How well do first-principles methods describe Al (Fm-3m)?

Grüneisen parameter at 300 K. Calculations give 1.837 with PET-OMAD-S (machine-learned potential), 2.01 with PET-OMAD, quasi-harmonic to first order (on a structure that the potential relaxed and DFT didn't), by a learned potential, 2.105 with DFT (PBE), 1.94 with DFT (r2SCAN), 2.079 with DFT-LDA, 2.021 with DFT (PBEsol), 1.94 with r2SCAN, quasi-harmonic to first order, 2.06 with PBEsol, quasi-harmonic to first order and 2.11 with first-order quasi-harmonic phonons in HSE06 (with r2SCAN's k-mesh correction). Experiment gives 2.1 (close-packed), 2.17 (298 K, from thermal expansion data), 2.2 (295 K, from tabulated expansion) and 2.16 (fcc, 298 K).

Entropy at 300 K. Calculations give 26.5 J/(K mol Al) with PET-OMAD-S (machine-learned potential), 26.8 J/(K mol Al) with DFT (PBEsol), 26.87 J/(K mol Al) with DFT-LDA and 27.47 J/(K mol Al) with DFT (PBE). Experiment gives 28.3 J/(mol K) (standard entropy, fcc, 298 K).

Bulk modulus. Calculations give 65.1 GPa with PET-OMat, Reuss's bound at 300 K, on a structure that the potential relaxed and DFT didn't, 72.6 GPa with PET-OMAD, Reuss's bound at 300 K, on a structure that the potential relaxed and DFT didn't, 93 GPa with DFT (r2SCAN), 79.03 GPa with rVV10, 76.05 GPa with PET-OMat-S (machine-learned potential), 81.69 GPa with hybrid DFT (HSE06), 87.4 GPa with revTPSS, 87.32 GPa with PBEsol+D3, 78.56 GPa with DFT (PBE), 95.3 GPa with revPBE+D3(BJ), 93.95 GPa with r2SCAN+rVV10, 84.1 GPa with PBE0, 83.43 GPa with PET-MAD-S 1.6 (machine-learned potential) and 95.4 GPa with r2SCANh. Measurements give 76 GPa (fcc, 298 K, from elastic constants), 75 GPa (adiabatic) and 70 GPa (typical value).

C44. Calculations give 34.95 GPa with RPBE, 31.2 GPa with PBE0, 35.49 GPa with DFT (PBE), 31.3 GPa with optB86b-vdW, 20 GPa with vdW-DF2, 30.4 GPa with vdW-DF3-opt2, 53.88 GPa with r2SCAN+D3(BJ), 32.2 GPa with hybrid DFT (HSE06), 35.7 GPa with WC, 46.9 GPa with r2SCANh, 37.1 GPa with BEEF-vdW, 38.01 GPa with DFT-LDA, 52.4 GPa with r2SCAN+D3 and 43.53 GPa with PBE+D3(BJ). In the lab it is 28 GPa (fcc), 28.3 GPa (fcc, single crystal), 29 GPa (fcc, single crystal) and 28.4 GPa (cubic, single crystal).

C11. Calculations give 114.6 GPa with MEAM (force field), 123 GPa with BEEF-vdW, 74.9 GPa with BLYP, 121.9 GPa with DFT (PBEsol), 115.7 GPa with vdW-DF-C09, 119.1 GPa with vdW-DF-cx, 114.4 GPa with DFT (PBE), 153 GPa with r2SCANh, 114 GPa with rVV10, 135 GPa with PBE0, 144.5 GPa with DFT (r2SCAN), 137 GPa with OFR2, 118 GPa with MS2 and 125.4 GPa with TPSS. Experiment gives 106.8 GPa (single crystal, 298 K, adiabatic).

Superconducting temperature. Calculations give 0.38 K with r2SCAN, by McMillan's formula, 0.3 K with isotropic Eliashberg theory in r2SCAN, 0.32 K with DFT (r2SCAN) and 0.38 K with r2SCAN, by Allen and Dynes formula. Measurements give 1.19 K (zero field) and 1.17 K (crystalline bulk element, uncharged).

Resistivity times mean free path. Calculations give 5.048 10⁻¹⁶ Ω m² with PBEsol+D3, 5.309 10⁻¹⁶ Ω m² with rSCAN, 5.031 10⁻¹⁶ Ω m² with SCAN, 5.129 10⁻¹⁶ Ω m² with TM, 4.933 10⁻¹⁶ Ω m² with DFT-LDA, 5.053 10⁻¹⁶ Ω m² with revPBE, 5.02 10⁻¹⁶ Ω m² with DFT (PBEsol), 5.032 10⁻¹⁶ Ω m² with WC, 5.046 10⁻¹⁶ Ω m² with PW91+SOC, 5.358 10⁻¹⁶ Ω m² with DFT (r2SCAN), 5.019 10⁻¹⁶ Ω m² with DFT (PBE), 4.987 10⁻¹⁶ Ω m² with PW91, 5.311 10⁻¹⁶ Ω m² with r2SCAN+SOC and 5.151 10⁻¹⁶ Ω m² with OFR2. Measurements give 7.6 10⁻¹⁶ Ω m² (single crystal, by Fuchs' model, residual resistivity against thickness).

Heat capacity at 300 K. Calculations give 23.7 J/(K mol Al) with PET-OMAD, quasi-harmonic to first order, at constant pressure (on a structure that the potential relaxed and DFT didn't), by a learned potential, 23.8 J/(K mol Al) with DFT (PBEsol), 23.4 J/(K mol Al) with DFT (r2SCAN), 24 J/(K mol Al) with PBEsol, quasi-harmonic to first order, at constant pressure, 23.85 J/(K mol Al) with DFT-LDA, 23.43 J/(K mol Al) with PET-OMAD-S (machine-learned potential), 24.01 J/(K mol Al) with DFT (PBE), 24 J/(K mol Al) with first-order quasi-harmonic phonons in HSE06 (with r2SCAN's k-mesh correction) and 23.4 J/(K mol Al) with r2SCAN, quasi-harmonic to first order, at constant pressure, with the electrons' part, if any. In the lab it is 24.2 J/(mol K) (heat capacity, fcc, 298 K), 24.3 J/(mol K) (heat capacity, fcc, 298 K) and 5.82 cal/(mol K) (heat capacity, face-centered cubic).